Simulation summary

HSE gives Fr2CuAgTiTe4 (C222) a lowest zone-center optical phonon frequency (negative if imaginary) of 22.44 1/cm. r²SCAN gives Li6O2(O2) (P3m1) a calculated band-gap energy of 2.89 eV. r²SCAN predicts that Eu2Os3B5 (C2) has an interband ε2 averaged over 800–2500 nm of 21. HSE06 + SOC predicts that p-type conduction in LiCaMgSiN3 (C2/m) has a Seebeck coefficient S at T = 600 K and doping concentration 1e+18 cm⁻³ of 644 uV/K, a Seebeck coefficient S at T = 600 K and doping concentration 1e+19 cm⁻³ of 446 uV/K, a Seebeck coefficient S at T = 600 K and doping concentration 1e+20 cm⁻³ of 254 uV/K and a Seebeck coefficient S at T = 600 K and doping concentration 1e+21 cm⁻³ of 103 uV/K. r²SCAN predicts that CaScPt (Pnma) has a single-crystal elastic constant C11 of 96.7 GPa, a single-crystal elastic constant C12 of 51.8 GPa, a single-crystal elastic constant C13 of 50.6 GPa, a single-crystal elastic constant C22 of 96.2 GPa, a single-crystal elastic constant C23 of 63.3 GPa and a single-crystal elastic constant C33 of 99.5 GPa. r²SCAN gives Nd3NS3 (Pnma) a dNN(Nd–N) of 2.28 Å and a dNN(Nd–S) of 2.83 Å. GGA-PBEsol predicts that orthorhombic dibismuth triselenide (Pnma) (-0.75% biaxial strain in the (001) plane) (remark: doubtful) has a hole conductivity effective mass (directional harmonic mean) of 0.308 m_0. Experiment gives unstrained Bi2Se3 (R-3m) a hole mass of 0.12 m_e. r²SCAN gives Ba3Ag2Zn4 (C2/m) a ΔHf of -0.23 eV/atom. r²SCAN predicts that Ti2P (I4/mmm) has an imaginary part of the dielectric constant due to interband transitions at 0.5 eV of 55, an imaginary part of the dielectric constant due to interband transitions at 0.75 eV of 38, an imaginary part of the dielectric constant due to interband transitions at 1 eV of 40, an imaginary part of the dielectric constant due to interband transitions at 1.25 eV of 35, an imaginary part of the dielectric constant due to interband transitions at 1.5 eV of 30 and an imaginary part of the dielectric constant due to interband transitions at 2 eV of 18. r2SCAN+rVV10 predicts that Tl2BaTiS4 (Pmn2_1) has a calculated smallest direct gap of 2.12 eV and a calculated energy gap including spin-orbit interaction of 1.92 eV. HSE predicts that Cs8Ga5H15 (Fd-3) has a calculated band-gap energy of 3.42 eV. r2SCAN+rVV10 gives PdSiSe3 (C2/m) a main component Vzz of the EFG tensor at Si of -1.33 ×10²¹ V/m² and an EFG asymmetry parameter η at the Si site of 0.09. r²SCAN predicts that SrLaMg2Co (P4/mmm) has an average spin moment ms per Co site including the moments it induces of 0.46 μB. r2SCAN+rVV10 gives Ag4TiSe4 (I-42m) an E above hull of 61 meV/atom, a cohesion energy of 3.61 eV/atom and a mass per unit volume of 6.04 g/cc. r2SCAN with HSE06 band edges gives hydrogen at an interstitial site (H_i) in cubic antiperovskite Ca3SnO a (0/+) charge transition level above the VBM of 0.24 eV, a (0/+) charge transition level below the CBM of 0.12 eV, a (-/0) charge transition level above the VBM of 0.28 eV and a (-/0) charge transition level below the CBM of 0.09 eV. r²SCAN gives MoNi9Sn2 (P4/mmm) a ΔHf of -0.07 eV/atom. rev-vdW-DF2 gives Li2CdSnBr6 (R3) (-1.5% biaxial strain in the (10-10) plane) a calculated minimum direct energy gap of 2.561 eV. r²SCAN gives NaSrAlF6 (Pna2_1) a mh* along b of 9.7 m_0 and a hole effective mass along the c axis of 34 m_0. vdW-DF-cx predicts that AgBiP2S6 (P-1) has an a-axis lattice constant of 6.361 Å, a b of 7.124 Å, a unit cell dimension c of 9.521 Å, an α of 92.20 deg, a β of 91.55 deg and an interaxial angle gamma of 95.38 deg. Experimentally, it has a = 6.383, b = 7.144, c = 9.537 Å (single crystal, 298 K, single-crystal X-ray diffraction, on the paper's own axes). MS-B86bl gives MAX-phase Ti2AlN (-0.5% biaxial strain in the (0001) plane) an atomic volume of 13.1 Å3/atom. DFT-LDA predicts that dimercury difluoride (HgF) (I4/mmm) (remark: without LO-TO splitting) has a maximum zone-center phonon frequency (no LO-TO splitting) of 351 1/cm. r²SCAN predicts that NaPaF6 (Fm-3m) has an n-type DOS effective mass of 42 m_0, an effective density of states in the conduction band at 300 K of 6.7e+21 per cm³, an energy of the next conduction band above the lowest one of 0.57 eV, an effective hole mass of 14 m_0, a density of states effective mass of holes of 26 m_0 and a VB effective density of states at 300 K of 3.4e+21 per cm³. r²SCAN predicts that dialuminium titanium pentaoxide (Al2TiO5) (Pnma) has a total magnetic moment per atom of 0.00 μB per atom. MS2 predicts that an yttrium substitutional on lanthanum (Y_La) in LaGa2 (Cmmm) (under -2.4% of biaxial strain in the (11-20) plane, 25% Y) has a density of states within about 0.4 eV of the Fermi energy of 0.529 states/eV per atom. r²SCAN gives Mg10TiSnO8(BO3)4 (C2/m) a mean Mg Bader volume of 4.6 Å^3, a mean Ti Bader volume of 6.9 Å^3, a mean Sn Bader volume of 9.7 Å^3, a mean B Bader volume of 1.5 Å^3 and a mean O Bader volume of 14.0 Å^3. r²SCAN predicts that MoMnFe4 (F-43m) has an average Mo Bader charge of 0.35 e, an average Mn Bader charge of 0.48 e and an average Fe Bader charge of -0.21 e. r2SCAN+U predicts that BaNi(PO4)2 (P-3) (at 300 K) has a median group velocity vg of the heat carriers in the direction of maximum thermal conductivity of 2.4 km/s and a median τ of heat-carrying phonons along the κ_max direction of 4.4 ps. r2SCAN shifted to the HSE06 gap predicts that Ag5(AsO4)Se (P4/nmm) has a n⊥c (λ = 589 nm) of 2.62 and a c-axis refractive index at 589 nm of 2.75. PET-MAD-S 1.6 (machine-learned potential) gives MgCd4S5 (R3m) (-2.4% biaxial strain in the (11-20) plane) a lowest zone-center optical phonon frequency (negative if imaginary) of 27.24 1/cm. r²SCAN gives La3Ga11 (Immm) an imaginary part of the dielectric constant due to interband transitions at 0.5 eV of 108, an imaginary part of the dielectric constant due to interband transitions at 0.75 eV of 72, an imaginary part of the dielectric constant due to interband transitions at 1 eV of 55, an imaginary part of the dielectric constant due to interband transitions at 1.25 eV of 42, an imaginary part of the dielectric constant due to interband transitions at 1.5 eV of 36 and an imaginary part of the dielectric constant due to interband transitions at 2 eV of 28. r2SCAN+rVV10 shifted to the HSE06 gap predicts that Rb2KUTe4 (P2/m) has a calculated excess of the optical onset over the energy gap of 0.14 eV, a lowest photon energy with direct absorption coefficient α_dir ≥ 10 μm⁻¹ of 1.69 eV, an absorption coefficient at 589 nm from direct transitions of 18 per μm and a theoretical maximum power conversion efficiency of a 0.5 μm thick solar cell from direct absorption of 27.4 %. r2SCAN+rVV10 gives KAl2(PO4)2F·4H2O (Pba2) a K0 of 61 GPa.